Calculated properties

DFT (r2SCAN) gives C16 FeZr₂ (remark: metallic, and in good metals electrons carry most of the heat) a K/G of 5.48, a longitudinal speed of sound of 4.26 km/s, a transverse sound velocity of 1.63 km/s, a mean acoustic wave velocity of 1.85 km/s, a T_Debye of 207 K and a κL,min of 0.59 W/m·K. In the lab, FeZr2 (I4/mcm) shows a Debye temperature of 261 K (polycrystal, calorimetric, relaxation calorimetry).
DFT (r2SCAN) predicts that hexagonal CaMg₆Sc (P6̄m2) has an average volume per atom of 24.6 Å^3/atom.
r2SCAN+rVV10 predicts that KNdSiS4 (P21) has a ⟨q_Bader⟩(K) of 0.85 e, a ⟨q_Bader⟩(Nd) of 1.99 e, a ⟨q_Bader⟩(Si) of 2.71 e and a ⟨q_Bader⟩(S) of -1.39 e.
DFT-PBEsol predicts that tetragonal Sb₂Ta (I4/mmm) has an average volume per atom of 20.9 Å^3/atom.